Simulation summary

rhombohedral Ta₈Al in R3̄ by r²SCAN → modulus of rigidity 52 GPa, Young's modulus 143 GPa
rhombohedral Ca₄Y₃ScSe₈ in R3̄m by r²SCAN → modulus of rigidity 43.1 GPa, Young's modulus 106 GPa, lateral contraction ratio ν 0.23, ρ 4.71 g/cc, bulk modulus −V(∂P/∂V) 66.5 GPa, universal elastic anisotropy index 0.90
cubic Ca₂AuSb in Fm3̄m by r²SCAN+rVV10 → modulus of rigidity 30.8 GPa, Young's modulus 77.0 GPa, lateral contraction ratio ν 0.25, ρ 6.42 g/cc, bulk modulus −V(∂P/∂V) 51.2 GPa, universal elastic anisotropy index 0.36
MoBO3 in R-3c by r²SCAN+U → modulus of rigidity 81 GPa, Young's modulus 214 GPa
cubic ZrTaTc₂ in Fm3̄m by r²SCAN → modulus of rigidity 99 GPa, Young's modulus 258 GPa
tetragonal Zr₂MnIr₄Si₃ in P4̄m2 by r²SCAN → modulus of rigidity 65.0 GPa, Young's modulus 177 GPa, lateral contraction ratio ν 0.36, ρ 11.4 g/cc, bulk modulus −V(∂P/∂V) 215 GPa, universal elastic anisotropy index 0.35
VO2 in Cc by r²SCAN+U → modulus of rigidity 57.7 GPa, Young's modulus 148 GPa, lateral contraction ratio ν 0.28, ρ 4.05 g/cc, bulk modulus −V(∂P/∂V) 108 GPa, universal elastic anisotropy index 0.69 [experimental value: VO2 (P21/c): density = 4.65 g/cm³ (specific gravity); VO2 (monoclinic M1, P21/c): bulk modulus = 213 GPa (300 K, high-pressure powder XRD)]
orthorhombic Sr₃InGaSn₂ in Imm2 by r²SCAN → modulus of rigidity 26.0 GPa, Young's modulus 63.5 GPa, lateral contraction ratio ν 0.22, ρ 4.99 g/cc, bulk modulus −V(∂P/∂V) 37.5 GPa, universal elastic anisotropy index 0.30
rhombohedral CuTi₂S₄ in R3̄m by r²SCAN → modulus of rigidity 47 GPa
tetragonal SrAg₆Ga₂ in P4/mmm by r²SCAN → modulus of rigidity 19.0 GPa, Young's modulus 52.5 GPa, lateral contraction ratio ν 0.38, ρ 8.16 g/cc, bulk modulus −V(∂P/∂V) 69.6 GPa, universal elastic anisotropy index 8.6
hexagonal HoCuGe in P6₃/mmc by r²SCAN → modulus of rigidity 62.2 GPa, Young's modulus 154 GPa, lateral contraction ratio ν 0.24, ρ 8.92 g/cc, bulk modulus −V(∂P/∂V) 95.3 GPa, universal elastic anisotropy index 0.42
orthorhombic ScWB₃ in Cmcm by r²SCAN → modulus of rigidity 235 GPa, Young's modulus 543 GPa, lateral contraction ratio ν 0.16, ρ 8.74 g/cc, bulk modulus −V(∂P/∂V) 262 GPa, universal elastic anisotropy index 0.16